## Y4Co4Ga (space group No. 12)
PBEsol+DMFT at 600 K with a fixed double counting results
spectral weight on magnetic ions normalised to the total at the poorer edge of the DMFT energy gap, assigned 0 if there is no gap or a broad band sets it: 0.0 %
mean persistent Co moment (DMFT): 0.3 Bohr magnetons

## MgCoO2 (space group No. 123)
r²SCAN+U results
maximum local magnetic moment: 2.57 Bohr magnetons
magnetic polarization J: 0.00 T
energetic preference for ferromagnetism over the lowest-lying alternative ordering: -89 meV per magnetic atom

## rock-salt CdO, at a pressure of 2 GPa
GGA-PBE results
cell volume per atom: 13.5 A^3/atom
measured: CdO (Fm-3m) at ambient pressure: volume 12.95 Å³/atom (diffraction)

## CsZn4SnAs2 (space group No. 123), wavelength: 633, thickness: 10
r²SCAN, for the best-conducting or the mean polarisation results
lowest plasmon energy for the most conductive or the average polarisation: 1.25 eV

## Ba2RhBi2 (space group No. 44)
r²SCAN results
cell volume per atom: 37.5 A^3/atom

## ordered In0.5Al0.5S (space group No. 140)
r²SCAN+rVV10 results
magnetic moment: 0.00 μ_B/atom

## CdTe, (001) biaxial strain, ε∥ = +2%, ε⊥ = 0
DFT-LDA results
remark: without LO-TO splitting
highest Γ-point phonon frequency: 139 cm^-1
measured: unstrained CdTe (F-43m): highest zone-centre phonon 141 cm⁻¹ (Raman scattering)

## Sc4S3N (space group Pm-3m)
PET-OMAD-S (machine-learned potential) results
bulk modulus: 116 GPa

## rock-salt LaS (space group Fm-3m)
SCAN results
density of states within about 0.4 eV of the Fermi energy: 0.523 states/eV per atom

## BaSbO3 (space group No. 15)
r²SCAN results
D_calc: 6.61 g/cm³
atomization energy per atom: 4.82 eV/atom

## NiSi2 (space group No. 225), +4.5% shear, axes [001] and [110]
GGA-PBEsol results
density of states within about 0.2 eV of the Fermi energy: 0.303 states/eV per atom
average Fermi velocity: 6.255 10⁵ m/s
orientationally averaged unscreened plasma frequency: 5.604 eV
ρ0λ averaged over transport directions: 12.32 10⁻¹⁶ Ω m²
E_strained − E_unstrained: 6.379 meV per atom
shear stress: 3.593 GPa
measured: unstrained NiSi2 (Fm-3m): plasma energy 4.6 eV

## Zr2RuC (space group P63/mmc)
DFT-LDA results
density of states within about 0.2 eV of the Fermi energy: 0.679 states/eV per atom